{"compound": "rubidium platinum iridium fluoride (RbPtIrF6)", "space_group": "Pmmm, orthorhombic", "method": "DFT (r2SCAN)", "mean atomic volume [Å^3/atom]": 16.8}
{"compound": "tetragonal TiIr", "expt.": "volume = 14.74 Å³/atom (diffraction)", "method": "DFT-PBEsol", "mean atomic volume [Å^3/atom]": 14.6}
{"compound": "intermetallic RuWMo2", "space_group": "Fm-3m, cubic", "method": "PET-OMAD-S (machine-learned potential)", "mean atomic volume [Å^3/atom]": 15.0}
{"compound": "bismuth oxide (Bi2O3)", "space_group": "Cmc2_1, orthorhombic", "expt.": "Bi2O3 (P-421c): volume = 16.88 Å³/atom (diffraction)", "method": "optB86b-vdW", "mean atomic volume [Å^3/atom]": 18.5}
{"compound": "MgAl2O3(OH)2", "space_group": "C2/m", "method": "r2SCAN+D3", "mean atomic volume [Å^3/atom]": 8.1}
{"compound": "Ce2Pt8Zn9", "space_group": "R-3m", "method": "DFT-PBE", "mean atomic volume [Å^3/atom]": 16.5}
{"compound": "MgGa2Ge2O8", "space_group": "P-1", "method": "DFT (r2SCAN)", "mean atomic volume [Å^3/atom]": 11.8}
{"compound": "NaCl-type ScBi", "method": "DFT-PBE", "mean atomic volume [Å^3/atom]": 27.4}
{"compound": "lanthanum iridium silicide (LaIrSi3)", "space_group": "I4mm, tetragonal", "system": "+2% biaxial strain in the (001) plane", "expt.": "unstrained LaIrSi3 (I4mm): volume = 18.04 Å³/atom (diffraction)", "method": "DFT-PBEsol", "mean atomic volume [Å^3/atom]": 18.2}
{"compound": "Mg4H7F", "space_group": "Cm, monoclinic", "method": "hybrid DFT (HSE06)", "mean atomic volume [Å^3/atom]": 15.8}
{"compound": "tantalum cobalt arsenide (Ta4CoAs)", "space_group": "I422, tetragonal", "method": "DFT (r2SCAN)", "mean atomic volume [Å^3/atom]": 15.9}
{"compound": "silver scandium sulfide (AgScS2)", "space_group": "C2, monoclinic", "method": "DFT (r2SCAN)", "mean atomic volume [Å^3/atom]": 19.8}